{"compound": "InGaS3", "space_group": "Cmc21", "observed": "InGaS3 (P61): band gap 2.73 eV (imaging spectroscopic ellipsometry)", "method": "hybrid DFT (HSE06)", "calculated direct band gap [eV]": 2.91}
{"compound": "SrCaNF", "space_group": "R3m", "method": "GW (G0W0@r²SCAN)", "calculated direct band gap [eV]": 3.23, "quasiparticle residue at the top of the valence band": 0.74, "quasiparticle renormalization factor Z at the CBM": 0.82, "bandgap calculated with spin–orbit coupling (SOC) [eV]": 3.22, "calculated min. direct gap (incl. SOC) [eV]": 3.22}